Simulation summary

Cd3Bi4As2 (P-1) / r2SCAN+rVV10 / shear modulus: 11 GPa / Young's modulus: 30 GPa
CuAl2-type Zr₂Ni / DFT-r2SCAN / shear modulus: 17.8 GPa / Young's modulus: 51.0 GPa / Poisson ratio: 0.43 / density: 7.29 g/cm³ / hydrostatic bulk modulus: 122 GPa / universal anisotropy index: 3.5; vs lab value: density = 7.234 g/cm³ (single crystal, 293 K), bulk modulus = 119 GPa (CuAl2 (C16) type, extrapolated to 0 K); Zr2Ni (I4/mcm): Young's modulus = 76.82 GPa (polycrystal, film, nanoindentation)
SrV4O8 (C2/m) / r2SCAN+U / shear modulus: 40.5 GPa / Young's modulus: 104 GPa / Poisson ratio: 0.29 / density: 3.93 g/cm³ / hydrostatic bulk modulus: 78.6 GPa / universal anisotropy index: 2.7
K₂Co₃(SO₄)₃(OH)₂·2H₂O (Cmc2₁) / r2SCAN+U / shear modulus: 24.9 GPa / Young's modulus: 63.4 GPa / Poisson ratio: 0.28 / density: 3.09 g/cm³ / hydrostatic bulk modulus: 46.8 GPa / universal anisotropy index: 0.14